Simulation summary

| crystal | symmetry | system | theory | remark | result | measured |
|---|---|---|---|---|---|---|
| Al3 Sr1 | P6_3/mmc | - | r2SCAN meta-GGA | metallic, and in good metals electrons carry most of the heat | bulk over shear modulus 1.56; longitudinal sound speed 5.73 km/s; transverse sound speed 3.37 km/s; mean sound speed 3.73 km/s; Debye temperature 397 K; minimum lattice thermal conductivity 0.88 W/(m K) | - |
| Au1 Mo1 Pd2 | R-3m | - | r2SCAN meta-GGA | - | states at Fermi level with spin-orbit coupling 0.99 per eV per atom | - |
| BaAgPdF6 | P1 | - | r2SCAN meta-GGA | - | energy above hull 20 meV/atom; cohesive energy 3.93 eV/atom; density 6.03 g/cm³ | - |
| Na2Cu2Si4O11·2H2O | P-1 | - | r2SCAN meta-GGA | has imaginary modes | most imaginary phonon frequency -90 cm-1; highest phonon frequency 3821 cm-1; highest longitudinal phonon frequency at gamma 3821 cm-1 | - |
| PdO2 | P-3m1 | - | r2SCAN+rVV10 | - | electron effective mass 0.72 electron masses | - |
| Ca2MgP2 | Cmc21 | at 600 K | r2SCAN meta-GGA | - | lattice thermal conductivity (a) 2.5 W/(m K); lattice thermal conductivity (b) 1.6 W/(m K); lattice thermal conductivity (c) 2.0 W/(m K) | - |
| Cs1 H2 K1 S2 | Pm | - | PET-OMat-S (machine-learned potential) | - | lowest optical phonon at the zone centre (negative if imaginary) 28.82 cm⁻¹ | - |
| BaAsH | P21/m | - | r2SCAN+rVV10 | - | quadrupole coupling size (As) 210 MHz; highest NQR line (As) 105 MHz; field gradient Vzz (H) 1.29 ×10²¹ V/m²; field gradient's asymmetry (H) 0.01; quadrupole coupling size (H) 0.089 MHz; highest NQR line (H) 0.067 MHz | - |
| Sr3Sb | Pnma | - | r2SCAN+rVV10 | - | field gradient Vzz (Sb) -8.06 ×10²¹ V/m²; field gradient's asymmetry (Sb) 0.03; quadrupole coupling size (Sb) 106 MHz; highest NQR line (Sb) 31.7 MHz | - |
| Br5 Nd2 | P2_1/m | - | HSE06 hybrid DFT | 4f levels left out | calculated band gap 0.92 eV | - |
| CaPd2Si2 | I4/mmm | (101) surface, ending in half a plane of Ca over Pd | r2SCAN meta-GGA | - | tensile surface stress averaged over directions 0.9 N/m | - |
| YScPt4Al2 | P-6m2 | - | r2SCAN meta-GGA | - | permittivity at 633 nm (ε1) -1.7; permittivity at 633 nm (ε2) 13 | - |
| marcasite-type FeSe2 | - | - | PBE+D3 | - | formation energy -0.45 eV per atom | formation enthalpy -108.7 kJ/mol (powder, 298.15 K, assessed thermochemical data) |
| Hf2 S5 Se3 Sn2 | Cm | - | HSE06+D3(BJ) | doubtful | electron effective mass 0.50 electron masses | - |
| cubic SnWO4 | - | - | HSE06 hybrid DFT | - | magnetic moment 0.00 μB per atom | - |
| P6/mmm CoSn(10-10) on Pm-3m SrTiO3(110) | - | - | r2SCAN+rVV10 | - | shortest distance across 1.84 Å; interface dipole 0.43 eV | - |
| Al1 Ga1 Ni2 Y2 | Pm | - | r2SCAN meta-GGA | - | states at the Fermi level 0.77 per eV per atom | - |
| MgHfPt2Sb2 | I-42d | - | r2SCAN meta-GGA | - | lattice constant a 6.331 Å; lattice constant c 12.71 Å; density 10.91 g/cm³; mean distance to the nearest neighbour 2.725 Å; shortest distance between two atoms 2.695 Å | - |
| cubic BaCl2 | Fm-3m | - | PET-MAD-S 1.6 (machine-learned potential) | - | formation energy -2.98 eV per atom | BaCl2 (Pnma): formation enthalpy -855 kJ/mol, or -2.954 eV/atom (298 K) |
| Mg1 S6 Sn2 Tl2 | C2/m | - | r2SCAN+rVV10 | - | field gradient Vzz (Tl) -10.4 ×10²¹ V/m²; field gradient's asymmetry (Tl) 0.02; field gradient Vzz (Mg) 0.21 ×10²¹ V/m²; field gradient's asymmetry (Mg) 0.79; quadrupole coupling size (Mg) 1.03 MHz; highest NQR line (Mg) 0.283 MHz | - |
| monoclinic Ga2O3 | - | nitrogen-carbon pair (N_{O}–C_{O}) | PBE0 | C_O–N_O(+4) may not be converged; the host may rearrange around C_O–N_O(+4) | transition level above valence band (+4/+3) 0.83 eV | - |
| Ac1 Ca1 Ga1 Zn1 | F-43m | - | r2SCAN meta-GGA | - | states at the Fermi level per eV per atom of its element (Ca 3d) 0.25; states at the Fermi level per eV per atom of its element (Ac 6d) 0.56; states at the Fermi level per eV per atom of its element (Ac 5f) 0.12; states at the Fermi level per eV per atom of its element (Zn 3d) 0.004; states at the Fermi level per eV per atom of its element (Ga 4s) 0.028; states at the Fermi level per eV per atom of its element (Ga 4p) 0.26 | - |
| BaLa2ZnO5 | I4/mcm | Li on Zn's site | r2SCAN with HSE06 band edges | - | emission width at 300 K (electron capture at charge 0) 0.68 eV | - |
| Al3 Ti1 Zr2 | P6_3/mmc | - | PBEsol+DMFT | - | largest lasting moment of a d shell in the paramagnet 0.338 μB; largest instantaneous moment of a d shell 1.670 μB; mass enhancement of the quasiparticles 1.124 | - |
| α-La2S3 | - | - | DFT-LDA | - | formation energy -2.28 eV per atom | formation enthalpy -1287 kJ/mol (orthorhombic) |
| O5 Sc2 Se1 | P2_1/c | O–Se exchange defect, charge: 0 | r2SCAN meta-GGA | ends as another defect, in which an exchanged atom lies far from the site that it was given | energy to exchange two nearby atoms 7.65 eV | - |
| S2 Sb2 Te1 | R-3m | holes in the valence band | HSE06 + SOC | - | Seebeck coefficient at 600 K (doping 1e+18 per cm³) 712 μV/K; Seebeck coefficient at 600 K (doping 1e+19 per cm³) 514 μV/K; Seebeck coefficient at 600 K (doping 1e+20 per cm³) 320 μV/K; Seebeck coefficient at 600 K (doping 1e+21 per cm³) 146 μV/K | - |
| La5 Si3 | I4/mcm | - | r2SCAN meta-GGA | - | lattice constant a 8.029 Å; lattice constant c 14.059 Å | a = 7.953, c = 14.04 Å (Cr5B3 type) |
| sinoite (Si2ON2) | - | interstitial titanium atom | r2SCAN with HSE06 band edges | - | transition level above valence band (+3/+2) 0.94 eV; transition level below conduction band (+3/+2) 5.67 eV; transition level above valence band (0/-1) 5.09 eV; transition level below conduction band (0/-1) 1.52 eV | - |
| Be3 K4 O5 | C2/c | - | r2SCAN meta-GGA | - | electron mass (at 3° from a) 0.49 m_e; electron mass (at 3° from the normal to the ab plane) 0.51 m_e; electron mass (along b) 0.58 m_e | - |
| Zr2CrCoIr2Al2 | P-4m2 | - | r2SCAN meta-GGA | - | electrons per atom (filled shells, Ir 5d) 8.0; band centre from the Fermi level (filled shells, Ir 5d) -3.40 eV; electrons per atom (filled shells, Al 3p) 2.5; band centre from the Fermi level (filled shells, Al 3p) -3.50 eV | - |
| Sn4 Sr1 Te5 | Immm | (011) facet, top layer half a layer of Te, then Sn, Te, Sn, Te and Sr | r2SCAN+rVV10 | - | tensile surface stress averaged over directions -0.4 N/m | - |